DFT results

1. CaZn(CO3)2 [R32]: HSE06 volume 11 Å³ per atom
2. Zn$_{2}$NiGeO$_{5}$ [Cm]: r2SCAN volume 10 Å³ per atom
3. BiCl3 [P63/m]: r2SCAN volume 27 Å³ per atom [lab value: BiCl3 (Pna21): volume = 27.58 Å³/atom (diffraction)]
4. MgCu2-type ScAl$_{2}$: LDA volume 17 Å³ per atom
5. hexagonal Li$_{3}$P [P6$_{3}$/mmc], +1.5% biaxial strain in the (11-20) plane: PBE volume 15 Å³ per atom [lab value: unstrained Li3P (P63/mmc): volume = 14.63 Å³/atom (167 K, diffraction)]
6. CuMn2Cl6 [C2/m]: r2SCAN+U+rVV10 volume 21 Å³ per atom
7. ordered Mg$_{0.5}$Zn$_{0.5}$O [R3m], +0.75% biaxial strain in the (0001) plane: PBEsol volume 12 Å³ per atom
8. MnFe$_{2}$Ge$_{2}$ [Pmma]: r2SCAN volume 14 Å³ per atom
9. Cu: LDA volume 11 Å³ per atom [lab value: volume = 11.50 Å³/atom (diffraction)]
10. Ag$_{3}$Pb [Pm$\bar{3}$m]: PBEsol volume 19 Å³ per atom
11. IrTeBr [Pmmn]: r2SCAN+D4 volume 26 Å³ per atom
12. SrGaGeH [P3m1], +3% biaxial strain in the (0001) plane: MS2 volume 20 Å³ per atom
13. ordered Al$_{0.25}$In$_{0.75}$N [Cm]: PBE volume 15 Å³ per atom
14. W [Fm$\bar{3}$m]: WC volume 16 Å³ per atom [lab value: W (Im-3m): volume = 15.85 Å³/atom (diffraction)]
15. Cu$_{2}$ZnMn$_{2}$Se$_{4}$ [Fmm2]: r2SCAN volume 21 Å³ per atom
16. Li$_{2}$BaPbF$_{6}$ [Fm$\bar{3}$m]: r2SCAN volume 12 Å³ per atom
17. ZrNbN$_{2}$ [P4/mmm], -3.6% biaxial strain in the (110) plane: SevenNet-l3i5 (machine-learned potential) volume 11 Å³ per atom
18. scheelite-type NaO$_{4}$I: PBEsol volume 14 Å³ per atom [lab value: volume = 14.18 Å³/atom (diffraction)]
19. TaRhAl$_{2}$ [P4/mmm]: PET-OMat-S (machine-learned potential) volume 15 Å³ per atom
20. vacancy-ordered double perovskite Rb$_{2}$SnCl$_{6}$ [Fm$\bar{3}$m]: LDA volume 26 Å³ per atom [lab value: volume = 28.94 Å³/atom (diffraction)]
21. GaN, -1.5% biaxial strain in the (0001) plane: CHGNet 0.3.0+D3(BJ) (machine-learned potential) volume 11 Å³ per atom [lab value: unstrained GaN (P63mc): volume = 11.52 Å³/atom (diffraction)]
22. BeCu [R$\bar{3}$m]: PET-OMAD-S (machine-learned potential) volume 9 Å³ per atom [lab value: BeCu (Pm-3m): volume = 9.82 Å³/atom (diffraction)]
23. AgPt [P4/mmm], 1 + 1 superlattice: PBEsol volume 16 Å³ per atom
24. Zr$_{3}$Al [Pm$\bar{3}$m]: PBEsol volume 20 Å³ per atom [lab value: volume = 21.18 Å³/atom (diffraction)]
25. Mn$_{2}$VO$_{4}$ [Imma]: r2SCAN+U volume 11 Å³ per atom
26. YMg [Fd$\bar{3}$m]: r2SCAN volume 28 Å³ per atom [lab value: YMg (Pm-3m): volume = 27.65 Å³/atom (diffraction)]
27. antifluorite K$_{2}$O: PBEsol volume 21 Å³ per atom [lab value: volume = 22.22 Å³/atom (diffraction)]
28. LiHf3N4 [R-3m]: r2SCAN volume 12 Å³ per atom
29. BAl$_{2}$P$_{3}$ [Imm2]: PBEsol+D3(BJ) volume 17 Å³ per atom
30. Fr$_{2}$RbHgF$_{5}$ [Pmc2$_{1}$]: r2SCAN volume 24 Å³ per atom
31. Zn2SeTe [P-4m2]: PBEsol+D3(BJ) volume 24 Å³ per atom
32. BiAl(BO3)2 [C2]: HSE06 volume 14 Å³ per atom